Simulation summary

Cr1 Ni1 Pt2 [P4/mmm] | r²SCAN + spin-orbit coupling | total spin magnetisation (μ₀M_spin): 0.84 T
ordered Mg0.4Cd0.6Se [I-4m2], Cd-site Tb (Tb(Cd)), 4e site at (0, 0, 0.2), most favorable growth conditions for the defect | r²SCAN+rVV10 with HSE06 band edges | energy of formation for net charge +1 with the electron chemical potential at the VBM: -0.58 eV | energy of formation for net charge 0 with the electron chemical potential at the VBM: 1.65 eV
Co2 Fe8 Si1(401) [C2/m] | r2SCAN | workfunction: 4.59 eV
H4 Na1 O8 P1 S1 [P2_1] | r²SCAN+rVV10 | stiffness coefficient c11: 47.1 GPa | stiffness coefficient c12: 28.0 GPa | stiffness coefficient c13: 19.1 GPa | stiffness coefficient c22: 47.5 GPa | stiffness coefficient c23: 22.0 GPa | stiffness coefficient c33: 38.7 GPa
monoclinic La2Si2O7 (011)/orthorhombic perovskite YScO3 (100) | r²SCAN+rVV10 | separation work: 1.08 J/m^2 | closest atomic contact across the interface: 2.18 Å | dipole potential step across the interface: -2.01 eV
Cl6 Cs1 Sc1 Tl2 [R-3] | r²SCAN+rVV10 | E(VB) − E(VB−1): 0.19 eV
B1 Pd3 Y1 [Pm-3m] | r2SCAN | K0: 154 GPa
Ba1 O6 V2 [P2_1/c] | r2SCAN | K0: 72 GPa [measured: Ba1 O6 V2 (C222): bulk modulus = 50 GPa (powder X-ray diffraction in a diamond anvil cell below 4 GPa)]
As1 K2 Mg2 P1 [P4mm] | PBEsol | lowest zone-center optical phonon frequency (negative if imaginary): 99.88 cm^-1 | average high-frequency dielectric constant: 6.508 | static refractive index n(0) averaged over directions: 2.551
F6 Ga1 Li1 Mn1 [P-31c] | r²SCAN+U | net magnetic moment μ: 0.00 Bohr magnetons per atom
Al2 Li2 S3 Se1 [C2] | r2SCAN | G-modulus: 23.3 GPa | Young's modulus of elasticity: 60.0 GPa | negative ratio of transverse to axial strain: 0.29 | mass density: 2.45 g/cm^3 | bulk modulus under hydrostatic loading: 46.7 GPa | Ranganathan–Ostoja-Starzewski anisotropy index: 1.2
Ce1 Cl6 Mg1 Tl1 [P-31c] | HSE06 | largest absolute integrated magnetization in any Ce atomic sphere: 0.98 μ_B
Th3 Y1 [Pm-3m] | r2SCAN | formation energy from the elements: 0.06 eV/atom
PbCrPa2O8 [Cmmm] | r2SCAN | magnitude of the Cr spin magnetic moment with spin-orbit coupling: 2.27 μ_B
Cu1 Ni8 Pt2 [C2/m] | r2SCAN | magnitude of the Ni spin magnetic moment with spin-orbit coupling: 0.80 μ_B | magnitude of the Pt spin magnetic moment with spin-orbit coupling: 0.31 μ_B | total spin mag. moment incl. SO coupling: 6.46 μB per formula unit
Hf1 In3 Pt12 [P4/mmm] | r2SCAN | unscreened free-electron (Drude) plasma energy: 3.56 eV | lowest of the three principal unscreened plasma energies: 3.08 eV | lowest plasmon energy: 23.05 eV | solar-weighted absorptance of an optically thick sample: 40 % | T_vis of a 10 nm film: 11 % | width of the energy range where the principal components of Re ε differ in sign: 0.00 eV